DFT results

Q: What does r²SCAN+rVV10 give for Cd2SnSSe2 (space group P-3m1)?
A: The volume is 23.1 Å³ per atom.

Task: estimate the MACE-MPA-0 (machine-learned potential) result for SrMgS4 (space group I222).
Answer: volume 22.7 Å³ per atom

Task: estimate the PBEsol result for PbSr3O4 (space group Amm2, No. 38) ((100) plane strained biaxially by +1.5%).
Answer: volume 17.4 Å³ per atom

Task: estimate the PBEsol result for SiO2 (space group C222_1, No. 20).
Answer: volume 15.3 Å³ per atom
In experiments on it, the volume is 15.08 Å³/atom (diffraction).

Task: estimate the r²SCAN result for Ba2Pd6GaAs (space group R-3m) (-1% uniaxial strain along [0001]).
Answer: volume 21.8 Å³ per atom

Q: What does r²SCAN+rVV10 give for Cu2Mg (space group Fd-3m, No. 227)?
A: The volume is 13.9 Å³ per atom.
As measured, it has a volume of 14.42 Å³/atom (diffraction).

Q: What does PET-MAD-S 1.6 (machine-learned potential) give for CaMg5Bi4 (space group P-3m1)?
A: The volume is 29.2 Å³ per atom.

Task: estimate the r²SCAN+rVV10 result for La3SiTe2 (space group I4/mmm).
Answer: volume 32.8 Å³ per atom

Q: What does r²SCAN give for MgIn10Se10S6 (space group R3m)?
A: The volume is 25.5 Å³ per atom.

Q: What does PBEsol give for GaInCa2N2 (space group P4mm, No. 99)?
A: The volume is 16.7 Å³ per atom.

Q: What does r²SCAN+rVV10 give for LiUO2(AsO4)·4H2O (space group P4/n)?
A: The volume is 10.5 Å³ per atom.
Experiment gives LiUO2(AsO4)·4H2O (P4/n) a volume of 11.02 Å³/atom (diffraction).

Task: estimate the r²SCAN result for Ag2Mg10Sr (space group Fmmm, No. 69).
Answer: volume 23.2 Å³ per atom

Task: estimate the PET-OMAD-S (machine-learned potential) result for CaNaRb2F6 (space group Fm-3m, No. 225).
Answer: volume 17.5 Å³ per atom

Q: What does r²SCAN give for ordered Mo0.5W0.5N (space group P-6m2, No. 187)?
A: The volume is 10.2 Å³ per atom.

Q: What does MACE-MPA-0 (machine-learned potential) give for LiLuO2 (space group I41/amd)?
A: The volume is 11.8 Å³ per atom.

Q: What does r²SCAN give for LuInF6 (space group R-3)?
A: The volume is 17.3 Å³ per atom.

Q: What does r²SCAN+rVV10 give for a disordered solid solution of Bi6Sb2Te9 (space group R-3m, No. 166)?
A: The volume is 34.4 Å³ per atom.

Task: estimate the r²SCAN result for Sr2Pd4CuGa3 (space group P-4m2).
Answer: volume 19.6 Å³ per atom

Task: estimate the PET-OMAD-S (machine-learned potential) result for V2NiCoSb4 (space group P-3m1, No. 164).
Answer: volume 17.7 Å³ per atom

Task: estimate the r²SCAN result for TlAlNAs (space group R3m).
Answer: volume 19.0 Å³ per atom

Task: estimate the r²SCAN result for TaTiO4 (space group Cmmm, No. 65).
Answer: volume 11.2 Å³ per atom

Task: estimate the r²SCAN result for Ag4Y5Ca (space group P4/mmm, No. 123).
Answer: volume 26.7 Å³ per atom

Q: What does MACE-MPA-0 (machine-learned potential) give for Ni2TaSi2 (space group I4/mmm, No. 139)?
A: The volume is 12.7 Å³ per atom.

Task: estimate the MACE-MPA-0 (machine-learned potential) result for Ga3In2NiY3 (space group P-62m, No. 189).
Answer: volume 21.8 Å³ per atom